First-principles data

Nb<sub>6</sub>CuP<sub>2</sub> (niobium copper phosphide) [P-62m] was studied in PBEsol, where its elastic stiffness constant C<sub>33</sub> equals 298.1 GPa, its elastic stiffness constant C<sub>44</sub> equals 93.22 GPa, its ν (Hill average) equals 0.379, its longitudinal sound velocity v<sub>l</sub> (polycrystalline) equals 5.908 km s⁻¹, its polycrystalline transverse sound velocity equals 2.606 km s⁻¹ and its Debye temperature from elastic constants equals 350.2 K.
Ta2NbMoP4 [P3m1] was studied in PBEsol, where its elastic stiffness constant C<sub>33</sub> equals 446.3 GPa, its elastic stiffness constant C<sub>44</sub> equals 204.3 GPa, its ν (Hill average) equals 0.239, its longitudinal sound velocity v<sub>l</sub> (polycrystalline) equals 6.559 km s⁻¹, its polycrystalline transverse sound velocity equals 3.841 km s⁻¹ and its Debye temperature from elastic constants equals 512.5 K.
La<sub>4</sub>Cu<sub>2</sub>O (lanthanum copper oxide) [I4/mmm] was studied in HSE06, where its elastic stiffness constant C<sub>33</sub> equals 89.42 GPa, its elastic stiffness constant C<sub>44</sub> equals 18.12 GPa, its ν (Hill average) equals 0.333, its longitudinal sound velocity v<sub>l</sub> (polycrystalline) equals 3.756 km s⁻¹, its polycrystalline transverse sound velocity equals 1.881 km s⁻¹ and its Debye temperature from elastic constants equals 212.5 K.
Within r²SCAN, the Cu-Ni-Sn compound Cu<sub>2</sub>NiSn [P4/nmm] is found to have an elastic stiffness constant C<sub>33</sub> of 161.9 GPa, an elastic stiffness constant C<sub>44</sub> of 76.08 GPa, a ν (Hill average) of 0.369, a longitudinal sound velocity v<sub>l</sub> (polycrystalline) of 4.623 km s⁻¹, a polycrystalline transverse sound velocity of 2.107 km s⁻¹ and a Debye temperature from elastic constants of 297.1 K.
Within revPBE, α-Sc is found to have an elastic stiffness constant C<sub>33</sub> of 78.5 GPa, an elastic stiffness constant C<sub>44</sub> of 33.6 GPa and an elastic stiffness constant C<sub>66</sub> of 28.9 GPa. Measurements on it find a C33 of 106.2 GPa (single crystal, 300 K), a C44 of 27.7 GPa (295 K, measured values compiled by Hearmon) and a C66 of 29.8 GPa (hcp, 300 K).
Within r²SCAN, the Ag-Pt compound Ag<sub>4</sub>Pt [R-3m] is found to have an elastic stiffness constant C<sub>33</sub> of 194.0 GPa, an elastic stiffness constant C<sub>44</sub> of 26.88 GPa, a ν (Hill average) of 0.371, a longitudinal sound velocity v<sub>l</sub> (polycrystalline) of 3.797 km s⁻¹, a polycrystalline transverse sound velocity of 1.721 km s⁻¹ and a Debye temperature from elastic constants of 226.2 K.
Within BLYP, LiAgAl2Se4 [I-42m] is found to have an elastic stiffness constant C<sub>33</sub> of 57.53 GPa, an elastic stiffness constant C<sub>44</sub> of 21.53 GPa, a ν (Hill average) of 0.299, a longitudinal sound velocity v<sub>l</sub> (polycrystalline) of 4.133 km s⁻¹, a polycrystalline transverse sound velocity of 2.213 km s⁻¹ and a Debye temperature from elastic constants of 248.6 K.
Hf5BN4 [I4/m] was studied in PBEsol, where its elastic stiffness constant C<sub>33</sub> equals 578.3 GPa, its elastic stiffness constant C<sub>44</sub> equals 157.6 GPa, its ν (Hill average) equals 0.215, its longitudinal sound velocity v<sub>l</sub> (polycrystalline) equals 6.100 km s⁻¹, its polycrystalline transverse sound velocity equals 3.675 km s⁻¹ and its Debye temperature from elastic constants equals 531.1 K.
Within HSEsol, Ti<sub>3</sub>SiC<sub>2</sub> MAX phase is found to have an elastic stiffness constant C<sub>33</sub> of 412 GPa, an elastic stiffness constant C<sub>44</sub> of 180 GPa and an elastic stiffness constant C<sub>66</sub> of 162 GPa.
MgYLu<sub>2</sub>O (magnesium yttrium lutetium oxide) [P4/mmm] was studied in PBEsol, where its elastic stiffness constant C<sub>33</sub> equals 149.9 GPa, its elastic stiffness constant C<sub>44</sub> equals 55.65 GPa, its Drude ħω_p (rms average over x, y and z) equals 3.159 eV, its free-carrier plasma energy in the ab plane equals 3.124 eV, its c-axis Drude plasma frequency equals 3.229 eV and its directionally averaged resistivity–mean free path product equals 21.02 10⁻¹⁶ Ω m².
Within HSE06, Y<sub>2</sub>PbC (yttrium lead carbide) [P6<sub>3</sub>/mmc] is found to have an elastic stiffness constant C<sub>33</sub> of 152.9 GPa, an elastic stiffness constant C<sub>44</sub> of 44.59 GPa, a ν (Hill average) of 0.232, a longitudinal sound velocity v<sub>l</sub> (polycrystalline) of 4.546 km s⁻¹, a polycrystalline transverse sound velocity of 2.687 km s⁻¹ and a Debye temperature from elastic constants of 312.3 K.
Within HSE06, TaCuSi (tantalum copper silicide) [P6<sub>3</sub>/mmc] (in the HfCuSi lattice) is found to have an elastic stiffness constant C<sub>33</sub> of 131.9 GPa, an elastic stiffness constant C<sub>44</sub> of 82.03 GPa, a ν (Hill average) of 0.352, a longitudinal sound velocity v<sub>l</sub> (polycrystalline) of 4.391 km s⁻¹, a polycrystalline transverse sound velocity of 2.100 km s⁻¹ and a Debye temperature from elastic constants of 282.8 K.